Simulation summary

Pt2Ag3 intermetallic in I4/mmm, no. 139, keeping the Pt2Pd3 lattice
functional: r2SCAN
bulk modulus: 244 GPa

silver aluminum selenide AgAlSe2 in P-4m2, no. 115
functional: HSE06
theoretical band gap: 1.82 eV
expt.: AgAlSe2 (chalcopyrite, I-42d): band gap 2.55 eV

Ir2Zn3 in C2/m
functional: r2SCAN
nearest neighbours (Zn–Zn): 2.53 Å
nearest neighbours (Ir–Zn): 2.59 Å

NaInSi2O6 in C2/c, at 600 K
functional: r2SCAN
median speed (heat carriers along the best direction): 2.7 km/s
median lifetime (heat carriers along the best direction): 0.56 ps

Ca2Sb2O2Se3 in C2/m, no. 12, negative charge carriers (e⁻)
functional: HSE06 with spin–orbit coupling
highest power factor over relaxation time (with a coefficient of at least 100 microvolt per K, 300 K): 9.1 ×10¹⁰ W/(m K² s)
highest power factor over relaxation time (with a coefficient of at least 100 microvolt per K, 600 K): 53 ×10¹⁰ W/(m K² s)

Cu3VSe4 in P-43m, (111) surface
functional: r2SCAN
remark: may be polar
surface energy: 0.61 J/m²

rubidium potassium cadmium phosphide RbKCd2P2 in P-3m1, no. 164
functional: PBEsol
lowest optical phonon at the zone centre (negative if imaginary): 44.82 cm⁻¹
mean lattice thermal conductivity at 300 K: 1.966 W/(m K)
lattice thermal conductivity across the c axis at 300 K: 2.542 W/(m K)
lattice thermal conductivity along the c axis at 300 K: 0.813 W/(m K)
mean lattice thermal conductivity at 300 K with a single isotope of each element: 1.989 W/(m K)

SrB2S4 in P2_1/c, no. 14, V_{B}, Wyckoff position 4e at (0.47, 0.58, 0.57)
functional: HSE06
transition level above valence band (-1/-3): 2.29 eV
transition level below conduction band (-1/-3): 1.53 eV

ThCd2Pb intermetallic in P4/mmm, no. 123
functional: r2SCAN
field gradient Vzz (Th): 4.80 ×10²¹ V/m²
field gradient's asymmetry (Th): 0.00
quadrupole coupling size (Th): 361 MHz
highest NQR line (Th): 108 MHz
field gradient Vzz (Cd): 7.04 ×10²¹ V/m²
field gradient's asymmetry (Cd): 0.57

Hf4AlAsN2 in P-6m2, no. 187
functional: r2SCAN
reflectance (450 nm): 56 %
reflectance (550 nm): 52 %
reflectance (633 nm): 51 %
reflectance (650 nm): 52 %

barium zirconium titanium oxide Ba2ZrTiO6 in Fm-3m, no. 225, inner-shell 3d electrons of Zr atoms, reference: zirconium, in space group 194
functional: r2SCAN
binding energy from the valence band top: 179.21 eV
binding energy shift: 0.41 eV
initial state part of the shift: -1.56 eV
screening part of the shift: 1.97 eV

Ta5Pd intermetallic in P4/mmm, no. 123
functional: PBEsol
resistivity times mean free path, ρλ (in the basal plane): 7.056 10⁻¹⁶ Ω m²
resistivity times mean free path, ρλ (along c): 14.25 10⁻¹⁶ Ω m²
Poisson's ratio (Hill average): 0.371
longitudinal speed of sound in a polycrystal: 4.246 km/s
transverse speed of sound in a polycrystal: 1.920 km/s
elastic Debye temperature: 249.9 K

BiPtTeO6 (10-13) surface in P-31c, no. 163, O-terminated, with Bi, PtO2 and O beneath and, on the other side, O-terminated, with PtO2 and O beneath
functional: r2SCAN
mean surface energy: 0.39 J/m²
mean tensile surface stress averaged over directions: 1.2 N/m

Y2Sc3Pt2 intermetallic in C2/m, no. 12
functional: r2SCAN
net moment: 0.28 μB per atom

silver manganese gold chloride Ag2MnAuCl8 in P-1, no. 2
functional: r²SCAN with spin–orbit coupling
magnetic anisotropy constant: 0.21 MJ/m³
magnetic anisotropy energy: 0.38 meV per magnetic atom
spin magnetisation: 0.16 T

BaLaF5 in P4/mmm
functional: r²SCAN with spin–orbit coupling
valence split off energy: 0.12 eV
valence spin splitting: 0.00 meV
valence spin splitting coefficient α: 0.00 eV Å
conduction spin splitting: 0.00 meV
conduction spin splitting coefficient α: 0.00 eV Å

Y3NiGa2Al3 intermetallic in P-62m, no. 189
functional: r2SCAN
permittivity at 633 nm (ε1): 4.3
permittivity at 633 nm (ε2): 22

Cu2CdGeTe2Se2 in C2, Cu vacancy, in the growth that favours it most
functional: r²SCAN+rVV10 with HSE06 band edges
formation energy with Fermi level at valence band top (charge 0): 0.43 eV
formation energy with Fermi level at valence band top (charge -1): 0.47 eV

ScPdGa intermetallic in P-6m2, no. 187
functional: r²SCAN-L
remark: doubtful: it includes the strain energy of another functional's geometry
energy of formation: -0.78 eV per atom

beta-NiZn in Pm-3m, no. 221
functional: r2SCAN
energy of formation: -0.24 eV per atom

BaGd2O4 in Pnma
functional: r2SCAN
lowest optical vibration at Γ: 49 cm⁻¹

YScO3 in P63cm, F on O's site, site 6c at 0.36 0 0.44, in the growth that favours it most
functional: r²SCAN with HSE06 band edges
remark: further charges may be stable
formation energy with Fermi level at valence band top (charge +1): -4.35 eV

magnesium mercury selenide MgHgSe2 in R3m, no. 160, positive charge carriers (holes)
functional: r²SCAN with spin–orbit coupling
remark: The undoped crystal's own electrons and holes change the coefficient by 10 μV/K or more up to 10¹⁸ per cm³ at 600 K and up to 10¹⁹ at 900 K, and the second set's often at heavier doping and lower temperature too. Those values, of which some even have their sign reversed, hang on the gap, and on giving electrons and holes the same relaxation time. r2SCAN usually makes a gap too narrow. HSE06 gives these bands a gap of 1.00 eV
Seebeck coefficient at 900 K (doping 1e+18 per cm³): -56 μV/K
Seebeck coefficient at 900 K (doping 1e+19 per cm³): 447 μV/K
Seebeck coefficient at 900 K (doping 1e+20 per cm³): 288 μV/K
Seebeck coefficient at 900 K (doping 1e+21 per cm³): 126 μV/K

YPd5Hg4 intermetallic in Cmmm, no. 65
functional: r2SCAN
net moment: 0.00 μB per atom

magnesium nitride Mg3N2 in P6_3/mmc, no. 194
functional: DD-RSH-CAM
theoretical band gap: 2.90 eV
expt.: Mg3N2 (Ia-3): band gap 2.8 eV

yttrium indium gallium nitride Y2In3Ga3N8 in P3m1, no. 156
functional: PET-MAD-S 1.6 (machine-learned potential)
remark: without LO-TO splitting
top optical phonon: 731 cm⁻¹

copper scandium telluride Cu2ScTe3 in P2_1/m, no. 11
functional: r²SCAN+rVV10
reflectance (450 nm): 35 %
reflectance (550 nm): 30 %
reflectance (633 nm): 26 %
reflectance (650 nm): 25 %

LaGaO3(001) on SnTe(110)
functional: r²SCAN+rVV10
work of separation: 0.614 J/m²
shortest distance across: 2.19 Å
interface dipole: -0.245 eV

YTi3 intermetallic in P6_3/mmc, no. 194, keeping the YZr3 lattice
functional: PBEsol+DMFT
largest lasting moment of a d shell in the paramagnet: 0.402 μB
largest instantaneous moment of a d shell: 1.743 μB
mass enhancement of the quasiparticles: 1.347

Cu2HgSnTe2S2 in C2
functional: r²SCAN+rVV10
density: 6.33 g/cm³
energy above competing phases: 53 meV/atom
cohesive energy: 3.21 eV/atom
states at Fermi level: 0.00 per eV per atom

indium aluminum arsenide In2Al3As5 in Cm, no. 8, (010) slab, 8.3 Å thick film
functional: HSE06
mean distance to the nearest neighbour: 2.477 Å
distance between the film's outermost nuclei: 6.907 Å
shortest distance between two atoms: 2.420 Å

Zn2TiO4 in P4322, interstitial O
functional: HSE06
remark: further charges may be stable
transition level above valence band (+2/0): 0.59 eV
transition level below conduction band (+2/0): 3.57 eV
transition level above valence band (0/-2): 2.92 eV
transition level below conduction band (0/-2): 1.24 eV